DFT results

* FeCr3S6 (R-3, No. 148): DFT (r2SCAN) largest atomic magnetic moment 3.67 μ_B, μ0M 0.27 T, energy of the lowest non-ferromagnetic order relative to the ferromagnetic state -102 meV per magnetic atom
* Sr2Mn2As2O (Pccm, No. 49): DFT (r2SCAN) largest atomic magnetic moment 4.02 μ_B, μ0M 0.00 T, energy of the lowest non-ferromagnetic order relative to the ferromagnetic state -439 meV per magnetic atom
* GdO(OH) (Pmn21): r²SCAN+rVV10 largest atomic magnetic moment 6.87 μ_B, μ0M 0.00 T, energy of the lowest non-ferromagnetic order relative to the ferromagnetic state -4 meV per magnetic atom
* VPt3 (Pm-3m, No. 221): r²SCAN+rVV10 largest atomic magnetic moment 1.67 μ_B, μ0M 0.27 T, modulus of the electron spin polarization P(EF) 64 %, energy of the lowest non-ferromagnetic order relative to the ferromagnetic state 42.1 meV per magnetic atom [experimental value: saturation moment per atom 0.025 μB (4.2 K, high-field magnetization to 150 kOe); VPt3 (phase not stated): ordered moment 1 μB (for V, 1.7 K, atomically ordered)]
* MnFe2O2F4 (Pbcn, No. 60): r²SCAN+U+rVV10 largest atomic magnetic moment 4.23 μ_B, μ0M 0.00 T, energy of the lowest non-ferromagnetic order relative to the ferromagnetic state -173 meV per magnetic atom
* FeSc2AlO6 (Pmn21, No. 31): r²SCAN+U largest atomic magnetic moment 3.80 μ_B, μ0M 0.00 T, energy of the lowest non-ferromagnetic order relative to the ferromagnetic state -211 meV per magnetic atom
* Fe5Ir3 (Im-3m, No. 229): DFT (PBE) largest atomic magnetic moment 2.78 μ_B, μ0M 0.00 T, modulus of the electron spin polarization P(EF) 0.0 %, energy of the lowest non-ferromagnetic order relative to the ferromagnetic state -5 meV per magnetic atom
* perovskite YTiO3 (Pnma, No. 62): r²SCAN+rVV10 largest atomic magnetic moment 0.64 μ_B, μ0M 0.20 T, energy of the lowest non-ferromagnetic order relative to the ferromagnetic state 10 meV per magnetic atom [experimental value: ordered moment 0.77 μB (powder, for Ti, low temperature, neutron diffraction), saturation moment per atom 0.16 μB (orthorhombic GdFeO3-type perovskite, single crystal, magnetometry)]
* La3GdO6 (P-3m1): DFT (r2SCAN) largest atomic magnetic moment 6.85 μ_B, μ0M 0.00 T, energy of the lowest non-ferromagnetic order relative to the ferromagnetic state 0.0 meV per magnetic atom
* Sr2FeO3Br (P4/nmm, No. 129): r²SCAN+rVV10 largest atomic magnetic moment 3.62 μ_B, μ0M 0.00 T, energy of the lowest non-ferromagnetic order relative to the ferromagnetic state -248 meV per magnetic atom
* orthorhombic BiNiO3: DFT (r2SCAN) largest atomic magnetic moment 0.99 μ_B, μ0M 0.21 T, modulus of the electron spin polarization P(EF) 79 %, energy of the lowest non-ferromagnetic order relative to the ferromagnetic state 33 meV per magnetic atom [experimental value: BiNiO3 (P-1): ordered moment 1.76 μB (for Ni, 5 K, neutron powder diffraction)]
* Y2Fe3Co (R-3m): DFT (r2SCAN) largest atomic magnetic moment 2.68 μ_B, μ0M 0.81 T, modulus of the electron spin polarization P(EF) 16 %, energy of the lowest non-ferromagnetic order relative to the ferromagnetic state 149 meV per magnetic atom
* NiAs-type CoSe (P63/mmc, No. 194): DFT (r2SCAN) largest atomic magnetic moment 1.53 μ_B, μ0M 0.53 T, modulus of the electron spin polarization P(EF) 6 %, energy of the lowest non-ferromagnetic order relative to the ferromagnetic state 7 meV per magnetic atom
* Tl2GdInTe4 (I-42m): r²SCAN+rVV10 (remark: the magnetic order is undecided) largest atomic magnetic moment 7.05 μ_B, μ0M 0.31 T, energy of the lowest non-ferromagnetic order relative to the ferromagnetic state 0.0 meV per magnetic atom
* Gd3ZnGa2Al3 (P-62m, No. 189): DFT (r2SCAN) largest atomic magnetic moment 7.23 μ_B, μ0M 0.00 T, modulus of the electron spin polarization P(EF) 0.0 %, energy of the lowest non-ferromagnetic order relative to the ferromagnetic state -9.7 meV per magnetic atom
* L12 Ni3Pd (Pm-3m): DFT (r2SCAN) largest atomic magnetic moment 0.88 μ_B, μ0M 0.67 T, modulus of the electron spin polarization P(EF) 78 %, energy of the lowest non-ferromagnetic order relative to the ferromagnetic state 89 meV per magnetic atom [experimental value: Ni0.75Pd0.25 (alloy, Fm-3m): saturation moment per atom 0.59 μB]
* Lu2CuRuO6 (P21/c): DFT (r2SCAN) largest atomic magnetic moment 1.14 μ_B, μ0M 0.00 T, energy of the lowest non-ferromagnetic order relative to the ferromagnetic state -14.1 meV per magnetic atom
* CrFeNi2 (I4/mmm, No. 139): DFT (r2SCAN) largest atomic magnetic moment 2.94 μ_B, μ0M 0.00 T, modulus of the electron spin polarization P(EF) 0.0 %, energy of the lowest non-ferromagnetic order relative to the ferromagnetic state -363 meV per magnetic atom
* MnCuAs2 (P-3m1, No. 164): DFT (r2SCAN) largest atomic magnetic moment 3.34 μ_B, μ0M 0.00 T, modulus of the electron spin polarization P(EF) 0.0 %, energy of the lowest non-ferromagnetic order relative to the ferromagnetic state -21 meV per magnetic atom
* Ag2NiCoF6 (P21/c, No. 14): DFT (PBE) largest atomic magnetic moment 2.50 μ_B, μ0M 0.00 T, energy of the lowest non-ferromagnetic order relative to the ferromagnetic state -93 meV per magnetic atom
* CaCo2P2 (I4/mmm): DFT (r2SCAN) largest atomic magnetic moment 0.73 μ_B, μ0M 0.23 T, modulus of the electron spin polarization P(EF) 21 %, energy of the lowest non-ferromagnetic order relative to the ferromagnetic state 4 meV per magnetic atom [experimental value: ordered moment 0.32 μB (collapsed tetragonal, powder, for Co, neutron diffraction)]
* BaFe2O4 (P6322): r²SCAN+U largest atomic magnetic moment 3.63 μ_B, μ0M 0.00 T, energy of the lowest non-ferromagnetic order relative to the ferromagnetic state -353.2 meV per magnetic atom [experimental value: BaFe2O4 (Cmc21): ordered moment 4.58 μB (for Fe)]
* Fe3Rh (P4/mmm, No. 123): DFT (r2SCAN) largest atomic magnetic moment 3.13 μ_B, μ0M 2.22 T, modulus of the electron spin polarization P(EF) 35 % [experimental value: Fe0.75Rh0.25 (alloy): saturation moment per atom 2.39 μB (0 K)]
* Mg3V2O5 (R3m, No. 160): r²SCAN+U largest atomic magnetic moment 2.15 μ_B, μ0M 0.00 T, energy of the lowest non-ferromagnetic order relative to the ferromagnetic state -441 meV per magnetic atom